First-principles data

compound, space group, theory, r2SCAN gap with the coupling [eV], measured
intermetallic VFeCoBe, "F-43m, no. 216", r2SCAN+SOC, 0.18, -
indium niobium fluoride (InNb2F11), "Ibam, no. 72", r2SCAN+SOC, 2.58, -
Ba3Ga(BO3)3, "R-3, no. 148", r2SCAN+SOC, 4.76, -
Rb3Ge2TaO8, "P-3m1, no. 164", r2SCAN+SOC, 3.77, -
cesium mercury arsenide (Cs4HgAs2), "R-3m, no. 166", r2SCAN+SOC, 1.00, -
C18H9N5, P-1, r2SCAN+SOC, 1.70, -
Na2LaReN4, Pmn21, r2SCAN+SOC, 2.81, -
(UO2)2(C2O4)(OH)2·2H2O, P-1, r2SCAN+SOC, 2.27, -
rubidium protactinium selenide (Rb5PaSe5), "C2/m, no. 12", r2SCAN+SOC, 1.50, -
thallium calcium niobium oxide (Tl2CaNb2O7), "C2/m, no. 12", r2SCAN+SOC, 1.78, -
Rb4Sb2S5, "Cm, no. 8", r2SCAN+SOC, 2.46, -
cesium bismuth protactinium oxide (Cs2BiPaO6), "Fm-3m, no. 225", r2SCAN+SOC, 1.15, -
Li2AgBrCl2, Cmc21, r2SCAN+SOC, 3.47, -
Cs8H5F3, "R-3m, no. 166", r2SCAN+SOC, 2.95, -
C12H10Cl2Cu2N2, "P2_1/c, no. 14", r2SCAN+SOC, 0.82, -
rubidium lithium mercury selenide (RbLiHgSe2), "I-4m2, no. 119", r2SCAN+SOC, 1.10, -
lithium molybdenum chloride (LiMo6Cl13), "P-1, no. 2", r2SCAN+SOC, 2.78, -
lithium yttrium selenide (LiY5Se8), "F-43m, no. 216", r2SCAN+SOC, 2.20, -
C20H14F2N2, "P2_1/c, no. 14", r2SCAN+SOC, 1.88, -
Ba3P3N7, P2/c, r2SCAN+SOC, 3.12, -
Ga2AlAsSe3, Cm, r2SCAN+SOC, 0.88, -
Ti3W2O12, Pbcn, r2SCAN+SOC, 2.73, -
LaGaOS2, "Pca2_1, no. 29", r2SCAN+SOC, 2.84, LaGaOS2 (Pbcm): band gap = 3.0 eV (diffuse reflectance)
C14H10CdO6, "P2/c, no. 13", r2SCAN+SOC, 3.21, -